HSE06 run on KNaTiO3 (No. 63) finished: calculated VBM–CBM gap = 5.38 eV
PBEsol run on cubic cadmium fluoride finished: lattice parameter a = 5.377 Å, mass density = 6.428 g cm⁻³, average distance from each atom to its closest neighbor = 2.328 Å, min. Cd–1NN distance = 2.328 Å, longest center-to-vertex distance in the Cd coordination polyhedron = 2.328 Å; vs observed: a = 5.39 Å (cF12), density 6.3 g/cm³ (298 K)
r²SCAN+rVV10 run on thallium fluoride (No. 225) finished: mass density = 8.86 g cm⁻³, energy relative to the most stable decomposition products = 64 meV atom⁻¹, E_coh per atom = 3.44 eV/atom; vs observed: TlF (Pbcm): cohesive energy 582 kJ/mol (heats of formation); TlF (orthorhombic, Pbcm): density 8.36 g/cm³
r2SCAN run on MnRuO4 (No. 65) finished: atomic volume = 9.9 Å³/atom
r²SCAN+rVV10 run on palladium(II) chloride (No. 12) finished: mass density = 4.34 g cm⁻³, energy relative to the most stable decomposition products = 39 meV atom⁻¹, E_coh per atom = 3.01 eV/atom; vs observed: PdCl2 (phase not stated): cohesive energy 2.83 eV per atom (heats of formation); PdCl2 (rhombic, Pnnm): density 4 g/cm³
r2SCAN run on Sr2Cu2O5 (No. 55) finished: E_form = -1.76 eV/atom
PBEsol run on HfGeS (P4/nmm) finished: atomic volume = 16.9 Å³/atom; vs observed: volume 17.25 Å³/atom (diffraction)
r²SCAN+rVV10 run on Hf2ZrTe2S4 (No. 164) finished: mass density = 6.16 g cm⁻³, E_coh per atom = 5.59 eV/atom, D(EF) = 0.198 per eV per atom
RPBE run on Cu2O (Pn-3m), +1% biaxial strain in the (001) plane finished: me* = 0.94 mₑ; vs observed: unstrained Cu2O (cuprite, Pn-3m): electron mass 0.99 m_e
PBE run on TaGa3 (No. 139) finished: mass density = 10.09 g cm⁻³, energy relative to the most stable decomposition products = 7 meV atom⁻¹, E_coh per atom = 4.16 eV/atom, D(EF) = 0.21 per eV per atom
PBEsol run on GaAl2P2As (No. 156), biaxially strained by +3% in the (0001) plane finished: softest optical mode frequency at q = 0 (negative if unstable) = 70.04 cm⁻¹, mean κ_lat (T = 300 K) = 30.91 W/(m·K), lattice thermal conductivity perpendicular to the c axis at 300 K = 34.72 W/(m·K), lattice thermal conductivity κL along c at 300 K = 23.29 W/(m·K), orientation-averaged phonon thermal conductivity at 300 K for isotopically pure material = 31.28 W/(m·K)
PBE0@PBE run on CaC2-I (I4/mmm), +1.5% uniaxial strain along [110] finished: calculated minimum direct band gap = 4.499 eV
r²SCAN+rVV10 run on Na4BaBi2Te (No. 123) finished: calculated VBM–CBM gap = 0.00 eV
r2SCAN run on MnFeSe2 (No. 164) finished: highest magnetic moment on any atom = 4.27 μB
r2SCAN run on NaGaSnO4 (No. 11) finished: atomic volume = 13.0 Å³/atom
r²SCAN0 run on Si2O3(SO4) (No. 5) finished: E_form = -2.33 eV/atom
r2SCAN run on Tl3PS6 (No. 1) finished: first-step O2 uptake by mass = 5.7 %
r2SCAN run on BiMgO2Cl (No. 63) finished: atomic volume = 17.4 Å³/atom
PBE run on L12 Cu3Au finished: E_form = -0.04 eV/atom; vs observed: formation enthalpy -29 kJ/mol (320 K)
PBE run on MoNi6Rh2 (Immm) finished: mass density = 9.96 g cm⁻³, energy relative to the most stable decomposition products = 39 meV atom⁻¹, E_coh per atom = 5.20 eV/atom, D(EF) = 1.45 per eV per atom
PBEsol run on NaLiN2O6 (R-3) finished: bulk elastic modulus = 36 GPa
r²SCAN+U run on Cs3K2V3F11 (C2/m) finished: mass density = 4.00 g cm⁻³
PBE run on Ga2SeS (No. 160) finished: atomic volume = 27.0 Å³/atom
PBE run on TiW2CN2 (No. 187) finished: N(E) within ~0.2 eV of EF = 0.249 states/eV per atom